Computed values

1. rhombohedral Ag6IrF12 (No. 148): r2SCAN magnetic moment per atom 0.16 μB/atom
2. cubic ordered FeGe0.25Si0.75 (No. 229): PBEsol magnetic moment per atom 0.00 μB/atom
3. Fe3TiO6 (Cm): r2SCAN+U (remark: the magnetic order is undecided) magnetic moment per atom 0.07 μB/atom
4. triclinic Sr4BiTaV6O22 (No. 1): r2SCAN (remark: the magnetic order is undecided) magnetic moment per atom 0.06 μB/atom
5. Ni5Si (Cmmm), (010) surface, 20.4 Å film: HSE06 magnetic moment per atom 0.46 μB/atom
6. MnIrPt2 (P4/mmm): HSE06 (remark: not the ground state) magnetic moment per atom 1.06 μB/atom
7. monoclinic Cd2NiO4 (No. 12): r2SCAN+U magnetic moment per atom 0.00 μB/atom
8. trigonal EuZn2P2 (No. 164): HSE06 magnetic moment per atom 1.40 μB/atom; vs measured: saturation moment per atom 1.4 μB (trigonal anti-La2O3 (CaAl2Si2) type, single crystal, in a saturating field, magnetisation versus field)
9. tetragonal Sr2MgGe2O7 (No. 113): r2SCAN magnetic moment per atom 0.00 μB/atom
10. orthorhombic Cr2RuSb6 (No. 31): r2SCAN+rVV10 magnetic moment per atom 0.00 μB/atom
11. triclinic FeRh2S4 (No. 2): HISS (remark: doubtful: the cell isn't fully relaxed) magnetic moment per atom 0.00 μB/atom
12. LaCoNiAs2 (I-4m2): HSE06 magnetic moment per atom 0.43 μB/atom